[r2SCAN+rVV10 with HSE06 band edges] Ba3Si2As4 (C2/c), arsenic-site tin (Sn(As)), Wyckoff position 8f (0.25, 0.2, 0.29), at the chemical potential limit most favorable to the defect (remark: further charges may be stable): formation energy for EF in the middle of the band gap = 1.48 eV
[r²SCAN] Nd-Zn-Al compound NdZnAl3 (I4mm): γ (most stable face and termination) = 1.09 J m⁻², electron work function for the energetically most favorable surface orientation and termination = 4.05 eV, plan-view Al share of the lowest-surface-energy plane = 68 %
[r²SCAN] Ti2Pd2Cu2InGa (P-4m2): PDOS(EF) of gallium 4p orbitals per eV per atom of Ga = 0.27
[HSE] sodium platinum hydride Na2PtH8 (C2/m): theoretical band gap = 5.5 eV
[r²SCAN] Cs3VO(CO3)(O2)2 (Cm), 300 K: lattice contribution to the thermal conductivity along b within one grain of size 100 nm = 0.47 W m⁻¹ K⁻¹
[AM05] hafnium niobium carbide Hf2NbC3 (P-3m1): mean density of states in a window of roughly ±0.2 eV centred on EF = 0.269 states/eV per atom
[HSE] LaSiO (R-3m) (remark: doubtful: it includes the strain energy of another functional's geometry): ΔHf = -2.2 eV atom⁻¹
[G₀W₀@PBE] α-MgH2 (P42/mnm), on the r2SCAN structure: theoretical band gap = 5.9 eV
[GGA-PBEsol] Ca2MgSi2O7 (P-42_1m): G_VRH = 35.09 GPa, E_VRH = 93.47 GPa, single-crystal elastic constant C11 = 146.2 GPa, single-crystal elastic constant C12 = 89.31 GPa, single-crystal elastic constant C13 = 52.71 GPa; vs expt.: C11 175 GPa (295 K, piezoelectric resonance), C13 66 GPa (295 K, piezoelectric resonance)
[r²SCAN] europium vanadium oxide Eu2V2O7 (C2/m): net magnetic moment μ = 1.3 μ_B/atom
[r²SCAN] cobalt boride CoB (Pnma), Rh at infinite dilution (remark: it replaces Co): solution enthalpy at the solid solubility limit = 0.62 eV, solute relaxation volume = 4.8 Å³ per solute atom
[r2SCAN with the coupling to phonons] molybdenum iridium germanide Mo6IrGe (Pm-3): electronic heat capacity coefficient γel (r2SCAN functional) = 9.76 mJ/(mol K²)
[r²SCAN] magnesium cadmium selenide MgCd3Se4 (I-42m): r2SCAN λep at a hole doping of 0.1 h⁺/atom = 0.27, logarithmic average phonon frequency ω_log at 0.1 holes per atom in r2SCAN = 7.6 meV, r2SCAN-based critical temperature for superconductivity in anisotropic theory under p-type doping of 0.1 holes per atom = 0.0 K, superconducting Tc at 0.1 holes/atom (r2SCAN) = 0.0 K
[r²SCAN] RuIr4Pd2Hg3Ga6 (Pmmm): net magnetic moment μ = 0.0 μ_B/atom
[r2SCAN+rVV10] C20H14CdO10 (P-1): energy above hull (E_hull) = 195 meV per atom, cohesion energy = 5.29 eV atom⁻¹, theoretical density = 2.04 g/cc
[r2SCAN with HSE06 band edges] TaB–diamond (100) interface (remark: this method failed its lab check): ΦBn = 4.51 eV, ΦBp = 0.79 eV